Calculated properties

Q: What does r2SCAN give for hexagonal AcSeF (#194)?
A: The modulus of rigidity is 43.1 GPa, the Young's modulus is 109 GPa, the Poisson's ratio σ is 0.27, the theoretical density is 7.73 g cm⁻³, the bulk modulus of elasticity is 75.6 GPa and the universal elastic anisotropy index is 0.14.

Task: estimate the r2SCAN+U+rVV10 result for CsNaV2Br8 (R-3).
Answer: average volume per atom 32.9 A^3/atom

Q: What does r2SCAN+U give for triclinic FeGeF6 (#2)?
A: The maximum local spin magnetic moment μ_spin within a sphere is 3.50 μ_B.

Q: What does r2SCAN give for cubic V6IrAl (#200)?
A: The electric field gradient V_zz at V is -2.71 ×10²¹ V/m², the η_Q(V) is 0.47, the V quadrupolar coupling magnitude is 3.41 MHz, the position of the highest-frequency peak in the vanadium NQR spectrum is 0.713 MHz, the electric field gradient V_zz at Ir is 0.00 ×10²¹ V/m² and the electric field gradient V_zz at Al is 0.00 ×10²¹ V/m².

Task: estimate the optB86b-vdW result for a (001)-oriented surface of tetragonal SrZnCl4 (#88) (14.3 Å thick layer).
Answer: CBM depth below vacuum 3.38 eV

Task: estimate the optB88-vdW result for beta-cristobalite silicon(IV) oxide (#122) ((100) biaxial strain, ε = +1.2%).
Answer: theoretical lowest direct bandgap 5.503 eV
When unstrained SiO2 (P42/mnm) is measured, the optical gap is 8.75 eV (single crystal, 290 K, optical absorption threshold).

Q: What does r2SCAN give for tetragonal Ta4Nb4Ru (#139)?
A: The ρλ along the worst axis is 12.0 ×10⁻¹⁶ Ω m².

Q: What does r2SCAN give for tetragonal LaNi2GeP (#129)?
A: The electric field gradient V_zz at La is 4.92 ×10²¹ V/m², the η_Q(La) is 0.00, the La quadrupolar coupling magnitude is 24.5 MHz, the position of the highest-frequency peak in the lanthanum NQR spectrum is 5.25 MHz, the electric field gradient V_zz at Ge is -11.8 ×10²¹ V/m² and the η_Q(Ge) is 0.00.

Q: What does r2SCAN give for orthorhombic NiPd3As2 (#72)?
A: The number of electrons in occupied 4p states per As atom is 3.5 and the As 4p-band center vs. E_F (occupied states) is -4.98 eV.

Task: estimate the r2SCAN result for cubic Ag3Ge5P6 (#217).
Answer: average volume of silver atoms by Bader partitioning 19.1 Å³, average volume of germanium atoms by Bader partitioning 17.5 Å³ and average volume of phosphorus atoms by Bader partitioning 22.2 Å³

Task: estimate the r2SCAN with HSE06 band edges result for a substitutional cobalt impurity at the scandium site in delafossite copper scandium oxide (#166).
Answer: number of singly occupied orbitals in the 0 charge state 0.00, number of singly occupied orbitals in the -1 charge state 3 and number of singly occupied orbitals in the -2 charge state 2

Q: What does r2SCAN give for YCu5 on top of H-terminated diamond(100)?
A: The interface energy is 1.46 J/m^2.

Task: estimate the r2SCAN result for YPb3 (Pm-3m).
Answer: ΔH_f -0.37 eV per atom
Experiment gives YPb3 (Pm-3m) a formation enthalpy of -112.1 kJ/mol (direct isoperibol calorimetry).

Task: estimate the r2SCAN result for orthorhombic CaCoGa4 (#51).
Answer: theoretical electronic band gap 0.00 eV

Q: What does r2SCAN+rVV10 give for a film of CdZnTe2(001) [zincblende (100)] on MgO(100)?
A: The work of separation is 0.417 J/m^2, the shortest interatomic distance across the interface is 1.99 Å and the interface dipole (ID) is 1.15 eV.

Task: estimate the r2SCAN result for tetragonal YCr4Fe8 (#139).
Answer: net spin moment 1.19 μ_B/atom

Q: What does r2SCAN give for cubic ScRh2In (#225)?
A: The nearest-neighbour Rh–In distance is 2.77 Å and the nearest-neighbour Sc–Rh distance is 2.77 Å.

Q: What does r2SCAN+rVV10 with HSE06 band edges give for a Cu2SnS3(010)/AlP(110) heterostructure?
A: The hole barrier from Cu2SnS3 into AlP is 1.02 eV and the electron barrier from AlP into Cu2SnS3 is -0.65 eV.

Task: estimate the r2SCAN result for a substitutional chlorine impurity at the tellurium site (4-fold site) in orthorhombic Sc4N2Te3 (#62) (site fraction 1/12).
Answer: lattice parameter along the a axis 6.806 Å, lattice constant b 11.18 Å, cell length c 10.56 Å, mean dopant–neighbour distance over the 4 closest atoms 2.854 Å and change in cell volume per atom -1.536 %

Task: estimate the r2SCAN+U result for monoclinic Bi3Mn2O7 (#4).
Answer: average volume per atom 14.6 A^3/atom

Q: What does HSE06 give for a (10-14)-oriented surface of rhombohedral LiScS2 (#166) (terminated by LiScS2 over LiScS2, from the bulk band edges)?
A: The CBM depth below vacuum is 3.47 eV.

Task: estimate the r2SCAN+U result for triclinic MgZnNiMnTi4O12 (#1).
Answer: electric field gradient V_zz at Mg 0.31 ×10²¹ V/m², η_Q(Mg) 0.81, Mg quadrupolar coupling magnitude 1.48 MHz, position of the highest-frequency peak in the magnesium NQR spectrum 0.404 MHz, electric field gradient V_zz at Zn 2.10 ×10²¹ V/m² and η_Q(Zn) 0.49

Q: What does r2SCAN give for orthorhombic KCuNpS3 (#63) (T = 300 K)?
A: The lattice thermal conductivity κ_L of an individual 100 nm crystallite along the a axis is 3.2 W m⁻¹ K⁻¹, the b-axis lattice thermal conductivity of a single 100 nm grain is 0.48 W m⁻¹ K⁻¹ and the lattice thermal conductivity κ_L of an individual 100 nm crystallite along the c axis is 2.3 W m⁻¹ K⁻¹.

Q: What does HSE06 give for Si2N2O (Cmc21) (+1.2% shear strain between [100] and [001])?
A: The theoretical lowest direct bandgap is 6.615 eV, the energy difference ΔE with respect to the unstrained lattice is 0.345 meV atom⁻¹ and the stress in shear is 0.773 GPa.

Q: What does r2SCAN give for TiV5Ru6 (Immm)?
A: The magnetic polarization J is 0.27 T and the spin polarization at E_F is 66 %.

Q: What does r2SCAN give for trigonal K3LuTa2O8 (#164) (remark: without LO-TO splitting)?
A: The top zone-centre optical mode is 921 cm-1.

Task: estimate the r2SCAN result for tetragonal ordered CaMg0.5Zn1.5Ga2 (#115).
Answer: Mg quadrupolar coupling magnitude 3.10 MHz and position of the highest-frequency peak in the magnesium NQR spectrum 0.930 MHz

Task: estimate the HSE06+SOC result for n-type carriers in monoclinic ordered HgGeAs0.5P1.5 (#5).
Answer: (S²σ/τ)_max at T = 900 K subject to abs(S) ≥ 100 μV/K 4.1 ×10¹⁰ W/(m K² s)

Q: What does r2SCAN give for hexagonal MgIn4Sn (#187)?
A: The In 5s PDOS at E_F (states/eV/In atom) is 0.13, the In 5p PDOS at E_F (states/eV/In atom) is 0.32, the Sn 5s PDOS at E_F (states/eV/Sn atom) is 0.071 and the Sn 5p PDOS at E_F (states/eV/Sn atom) is 0.51.

Task: estimate the r2SCAN+rVV10 result for monoclinic Sn2PtS3Se3 (#8).
Answer: lowest ω_opt(Γ) (< 0 if imaginary) 54.65 cm-1

Q: What does PBEsol give for tetragonal Ta3W4 (#139)?
A: The ΔH_f is -0.10 eV per atom.

Task: estimate the r2SCAN+rVV10 result for monoclinic C8H20CdI4N2 (#13).
Answer: number of electrons in occupied 2p states per C atom 3.0, occupied C 2p band center relative to the valence band maximum -6.00 eV, number of electrons in occupied 5p states per I atom 5.7 and occupied I 5p band center relative to the valence band maximum -0.80 eV